Simulation summary

MgFe2B4 (Immm) by r2SCAN → resistivity–mean free path product along the worst axis 80.9 ×10⁻¹⁶ Ω m²
stannite CCdTS by HSE06 + SOC → intrinsic conductivity normalised by the relaxation time τ at 600 K 0.00013 ×10¹⁸ per Ω m s, intrinsic conductivity normalised by the relaxation time τ at 900 K 0.0081 ×10¹⁸ per Ω m s
CsCl-type RhGa by rSCAN → volume 13.6 Å³/atom [experiment: volume 13.55 Å³/atom (diffraction)]
magnesium phosphide MgP2 (#98) by LDA → formation energy from the elements -0.40 eV atom⁻¹
strontium calcium zinc phosphide SrCaZnP2 (#36) by r2SCAN → second-order elastic constant C44 25.8 GPa, second-order elastic constant C55 37.3 GPa, second-order elastic constant C66 37.2 GPa
lanthanum nickel silicide La5Ni2Si (#140) by r2SCAN → L* 81, CIE a* -1, b* coordinate in CIELAB colour space 1, CIELAB chroma 1
Ca-Mg-Cu compound CaMg8Cu4 (#139) by r2SCAN → shear modulus μ 26 GPa, elastic modulus 68 GPa
K2LiSi4As5Te2 (#36) by r2SCAN → ion-clamped dielectric constant (r²SCAN) 7.35
scandium indium aluminum nitride Sc2InAlN4 (#166) by r2SCAN → calculated band gap 1.78 eV
V2O3 (C2/c) by r2SCAN+U → band gap pressure coefficient -11.9 meV/GPa, calculated bandgap volume deformation potential αV 2.55 eV, calculated volume deformation potential of the minimum direct band gap 1.88 eV, d(log moment)/d(log volume) 0.42, bulk modulus −V(∂P/∂V) 215 GPa [experiment: V2O3 (karelianite, corundum type, R-3c): bulk modulus 175 GPa (300 K)]
Ge2SeS (Pmc21), Ge vacancy, site 2b at 0.5 0.36 0.25, in the growth that favours it most by r2SCAN+rVV10 with HSE06 band edges → ΔHf (EF = E_VBM + Eg/2) 0.32 eV
YGa4 (Imma), (100) surface, 8.8 Å film by PET-OMat-S (machine-learned potential) → surface energy σ 0.73 J/m²